{"compound": "CoPtCu10", "space_group": "C2/m", "method": "DFT-HSE06", "volume [Å³/atom]": 12.4}
{"compound": "GaSb", "space_group": "P4_2/mnm", "method": "HISS", "volume [Å³/atom]": 29.9}
{"compound": "Al2Ni2PtCu", "space_group": "Amm2", "method": "DFT-r2SCAN", "volume [Å³/atom]": 12.5}
{"compound": "Sr2CaLaIr", "space_group": "P4/mmm", "method": "DFT-r2SCAN", "volume [Å³/atom]": 40.5}
{"compound": "SnNi5P", "space_group": "P4/mmm", "method": "DFT-r2SCAN", "volume [Å³/atom]": 12.1}
{"compound": "Ni7Fe2", "space_group": "P-31m", "method": "DFT-PBEsol", "volume [Å³/atom]": 10.6}
{"compound": "ZnNi6Zr2", "space_group": "P-3m1", "method": "DFT-r2SCAN", "volume [Å³/atom]": 13.2}
{"compound": "TaAu", "space_group": "P4/mmm", "method": "HSE12s", "volume [Å³/atom]": 17.3}
{"compound": "PaYN2Se", "space_group": "I4mm", "method": "DFT-r2SCAN", "volume [Å³/atom]": 18.4}
{"compound": "Au5AgPd6", "space_group": "Cmmm", "method": "DFT-r2SCAN", "volume [Å³/atom]": 16.3}
{"compound": "CaCrF5", "space_group": "Immm", "method": "r2SCAN+U", "volume [Å³/atom]": 14.5, "measured": "CaCrF5 (C2/c): volume 14.11 Å³/atom (diffraction)"}
{"compound": "InNi2La", "space_group": "Pmma", "method": "DFT-r2SCAN", "volume [Å³/atom]": 19.3}